Calculated properties

We ran r²SCAN on CaIrO3 [Pnma] and found that its ratio of bulk to shear moduli (K/G) is 2.72, its P-wave velocity V_P is 5.96 km/s, its transverse acoustic velocity is 2.96 km/s, its average acoustic velocity is 3.32 km/s, its Debye temperature (Θ_D) is 439 K and its theoretical minimum κ_L is 1.3 W m⁻¹ K⁻¹. In experiments on CaIrO3 (Cmcm), the Debye temperature is 433 K (polycrystal, calorimetric, Cp/T against T^2 below 14 K).
We ran r²SCAN+rVV10 on GaSiTe [R-3m, no. 166] and found that its ratio of bulk to shear moduli (K/G) is 1.43, its P-wave velocity V_P is 3.82 km/s, its transverse acoustic velocity is 2.30 km/s, its average acoustic velocity is 2.54 km/s, its Debye temperature (Θ_D) is 253 K and its theoretical minimum κ_L is 0.53 W m⁻¹ K⁻¹.